Calculated properties

Zr₉Pd₁₁ intermetallic [I4/m, No. 87] (external pressure of 8 GPa) was studied in EAM (force field), where its V/N equals 18.3 Å^3/atom. Within DFT (r2SCAN), MoFeRh₆ intermetallic [P4/mmm, No. 123] is found to have a V/N of 13.8 Å^3/atom. Within DFT (r2SCAN), Al₂BiAsTe₄ [P2/m, No. 10] is found to have a V/N of 27.3 Å^3/atom. Within DFT (r2SCAN), BaIr₄In₂Sn₄ intermetallic [I4̄2m, No. 121] is found to have a V/N of 22.2 Å^3/atom. Within DFT (r2SCAN), W19MoSi4 [P4/mmm] is found to have a V/N of 15.3 Å^3/atom. NbPd2Te3 [P21/m] was studied in r²SCAN+rVV10, where its V/N equals 24.6 Å^3/atom. Re₃Pt₁₂Ni intermetallic [P4/mmm, No. 123] was studied in DFT (r2SCAN), where its V/N equals 15.0 Å^3/atom. Within r²SCAN+rVV10, thallium(I) orthovanadate (Tl₃VO₄) [Imm2, No. 44] is found to have a V/N of 18.9 Å^3/atom. BeCdGe₂As₄ [I4̄, No. 82] was studied in DFT (r2SCAN), where its V/N equals 22.4 Å^3/atom. La₄RhAg₃ intermetallic [Pmm2, No. 25] ((100) plane strained biaxially by -0.75%) was studied in PET-OMat-S (machine-learned potential), where its V/N equals 27.7 Å^3/atom. the copper scandium tungsten oxide CuScW₂O₈ [P1̄, No. 2] was studied in DFT (r2SCAN), where its V/N equals 11.9 Å^3/atom. Within DFT (r2SCAN), Ti₂In intermetallic [Cmcm, No. 63] is found to have a V/N of 18.4 Å^3/atom. Within DFT (r2SCAN), the francium gadolinium fluoride FrGd₂F₇ [Cmmm, No. 65] is found to have a V/N of 18.9 Å^3/atom. Within r²SCAN+U, the barium copper cadmium fluoride BaCu₂CdF₈ [I422, No. 97] is found to have a V/N of 14.1 Å^3/atom. Cu₂SnSTe₂ [Imm2, No. 44] was studied in DFT (r2SCAN), where its V/N equals 25.6 Å^3/atom. LaSc5 [Cm] was studied in DFT (r2SCAN), where its V/N equals 26.9 Å^3/atom. Within PBEsol+D3, sulfur (S) [R3̄m, No. 166] is found to have a V/N of 20.1 Å^3/atom. Experiment gives S (Fddd) a volume of 25.76 Å³/atom (298 K, diffraction). the copper zirconium oxide Cu₂ZrO₄ [I4₁/a, No. 88] was studied in r²SCAN+rVV10, where its V/N equals 10.1 Å^3/atom. cobalt(III) phosphate (CoPO₄) [Pca2₁, No. 29] was studied in r²SCAN+U, where its V/N equals 14.9 Å^3/atom. Within GAM, Sc3IrRhGa [I4/mmm] is found to have a V/N of 17.7 Å^3/atom. the zirconium titanium selenide ZrTi₄Se₁₀ [P3̄m1, No. 164] was studied in r²SCAN+D3(BJ), where its V/N equals 22.5 Å^3/atom. Within DFT (r2SCAN), La2Pd4AuAs3 [P-4m2] is found to have a V/N of 20.0 Å^3/atom. the potassium aluminum fluoride K₂AlF₆ [P3̄m1, No. 164] was studied in DFT (r2SCAN), where its V/N equals 13.7 Å^3/atom. Ag₂SbOF₅ [Imm2, No. 44] was studied in SevenNet-l3i5 (machine-learned potential), where its V/N equals 19.9 Å^3/atom. Within r²SCAN+U, the barium scandium uranium oxide Ba₂ScUO₆ [Fm3̄m, No. 225] is found to have a V/N of 15.4 Å^3/atom. Mg14ZnCoO16 [P4/mmm] was studied in r²SCAN+U, where its V/N equals 9.3 Å^3/atom. Within hybrid DFT (HSE06), the potassium silver aluminum fluoride KAgAlF₆ [C2, No. 5] is found to have a V/N of 16.2 Å^3/atom. Within r²SCAN+U, the barium holmium copper oxide Ba₂HoCu₃O₆ [P4/mmm, No. 123] is found to have a V/N of 14.6 Å^3/atom. Within DFT (r2SCAN), the strontium hafnium oxide SrHf₇O₁₅ [P1, No. 1] is found to have a V/N of 12.0 Å^3/atom. Within DFT (r2SCAN), Na2HgSe2 [I4/mmm] is found to have a V/N of 29.4 Å^3/atom. Sr₄CuAuBi₂ intermetallic [P4/mmm, No. 123] (1:1 superlattice) was studied in DFT (r2SCAN), where its V/N equals 31.5 Å^3/atom. Within HSE06+D3, C₄H₉N₅ [C2/c, No. 15] ((001) plane strained biaxially by -1.5%) is found to have a V/N of 8.4 Å^3/atom. When unstrained C4H9N5 (C2/c) is measured, the volume is 8.69 Å³/atom (150 K, diffraction).